First-principles data

compound  space group  case  theory  remark  result  lab value
C36 Co2Ta  -  -  r²SCAN  -  D(EF) 1.24 per eV per atom  -
In2MoTi3  P4/mmm  -  GGA-PBEsol  -  resistivity ρ at 300 K 74.2 uOhm cm  -
Sr5Sb2As  Pnma  -  r2SCAN+rVV10  -  E_form -1.27 eV/atom  -
Mg5Cd3S4Se4  P3m1  -  r²SCAN  -  average volume per atom 25.4 Å3/atom  -
Ga2SrO4  P2_1  -  r²SCAN  -  ε∞ 3.17; lattice contribution to the permittivity ε_latt 6.31; index of refraction 1.78; linear birefringence 0.026; normal-incidence reflectance below the band gap 0.079; electronic part of the polarisability (αel) 10.1 Å³ per formula unit  -
OsTe2  Pnnm  -  r²SCAN  -  average volume per atom 23.2 Å3/atom  OsTe2 (Pa-3): volume 21.81 Å³/atom (diffraction)
PtRhWV  Pmmm  -  GGA-PBEsol  -  a-axis length 3.775 Å; b lattice parameter 3.831 Å; lattice parameter c 3.897 Å; ρ 15.70 g/cm³; mean nearest-neighbour distance 2.689 Å  -
GaPtZr  P-62c  Hf_Zr, 1 out of 12  r²SCAN  -  density of states within about 0.4 eV of the Fermi energy 0.342 states/eV per atom  -
InMnLi2S4  P2/m  -  r²SCAN  -  average Li Bader charge 0.90 e; average Mn Bader charge 1.37 e; average In Bader charge 1.47 e; average S Bader charge -1.16 e  -
(331) half-Heusler CaLiAs surface  -  -  r²SCAN  may be polar  γ_surf 0.68 J m⁻²  -
Ag3NaCs2F12  R-3  -  HSE  -  calculated band-gap energy 3.86 eV  -
(001) ScSbTe3 surface  Pnma  -  r2SCAN+rVV10  -  surface IP 5.12 eV  -
AgPb2Br5  C2/c  -  GGA-PBEsol  -  average volume per atom 28.3 Å3/atom  volume 29.22 Å³/atom (diffraction)
H4B2O4  P21/c  -  r2SCAN+rVV10 shifted to the HSE06 gap  -  refractive index n (λ → ∞) 1.56; ε∞ 2.44; index of refraction at 589 nm 1.57; static electronic birefringence 0.139; optical anisotropy Δn (589 nm) 0.139; Abbe no. 63  -
Sb(0001)–1L α-In2Se3 (tetrahedral In down) interface  -  -  r2SCAN+rVV10 with HSE06 band edges  this method failed a lab check: a barrier's change between two contacts, against spectra  Schottky barrier height for electrons 0.205 eV; Schottky barrier height for holes 1.33 eV  -
CaAl2Si2O7(OH)2·H2O  Pnma  -  r²SCAN  -  r2SCAN Eg w/o SOC 6.00 eV  -
Sn3Pt2RuLa3  P-62m  -  r²SCAN  -  optical absorption per unit volume of a small spherical particle in water between 400 and 700 nm 12 μm²/μm³; optical absorption per unit volume of a small spherical particle in water between 700 and 1350 nm 5.0 μm²/μm³  -
Zn26SnTe27  F-43m  -  r2SCAN+rVV10  -  magnetization M 0.00 Bohr magnetons per atom  -
Ti3AuN2  P6_3/mmc  -  r²SCAN  -  interband contribution to ε2 at 0.5 eV 54; interband contribution to ε2 at 0.75 eV 56; interband contribution to ε2 at 1 eV 48; interband contribution to ε2 at 1.25 eV 38; interband contribution to ε2 at 1.5 eV 31; interband contribution to ε2 at 2 eV 20  -
LaNi4Si2  I4/mcm  -  r²SCAN  -  average volume per atom 13.9 Å3/atom  -
PbLi2GeS4  I-42m  -  r²SCAN  -  electric field gradient (EFG) Vzz at germanium nuclei -0.022 ×10²¹ V/m²; ηQ(Ge) 0.00; absolute value of eQV_zz/h at the germanium nucleus 0.105 MHz; highest pure quadrupole resonance frequency of germanium 0.017 MHz; electric field gradient (EFG) Vzz at sulfur nuclei 13.1 ×10²¹ V/m²; ηQ(S) 0.51  -
Sc4TeSe  P21/m  -  r²SCAN  -  Sc–Se nearest-neighbor distance 2.65 Å; Sc–Te nearest-neighbor distance 2.92 Å  -
Ir2Zr3  P-3m1  -  r²SCAN  -  real part ε1 of the complex permittivity for 633 nm light 2.5; dielectric loss factor ε″ at 633 nm wavelength 17  -
Ag3TaSe4  P-43m  -  r2SCAN+rVV10  -  single-axis rms displacement u_rms (Ag, 298 K) 0.189 Å; single-axis rms displacement u_rms (Ta, 298 K) 0.114 Å; single-axis rms displacement u_rms (Se, 298 K) 0.152 Å  -
Mg2ZnP2  P3m1  P vacancy, site 1a at 0 0 0.61, in the growth that favours it most  r2SCAN with HSE06 band edges  further charges may be stable  defect formation enthalpy with the Fermi energy at midgap 2.07 eV  -
CoCrY2Si2C  Cm  -  r²SCAN  -  TC 204 K; magnetic ordering temperature in the mean-field approximation 291 K; paramagnetic Curie–Weiss temperature 93 K  -
CuLiRb2Cl6  Fm-3m  -  r²SCAN  -  E_form -1.55 eV/atom  -
F-43m BeSe(100) on C2/c BiVO4(010)  -  -  r2SCAN+rVV10  -  work of separation W_sep 1.48 J m⁻²; shortest interatomic distance across the interface 1.64 Å; interfacial dipole energy 0.622 eV  -
MoLaN3  R3c  -  HSE06 + spin-orbit coupling  -  S (undoped, τ ∝ 1/DOS, 900 K) -154 μV/K  -
BiSb2  Cm  -  r2SCAN+rVV10  -  E_form 0.00 eV/atom  -
FeSc3Y  Pm-3m  -  r²SCAN  -  on-site magnetic moment m_Y 0.12 μ_B; on-site magnetic moment m_Sc 0.14 μ_B; on-site magnetic moment m_Fe -1.00 μ_B  -
Cs2Np3O14Se2  P-1  -  r2SCAN+U  -  magnetization M 0.05 Bohr magnetons per atom  -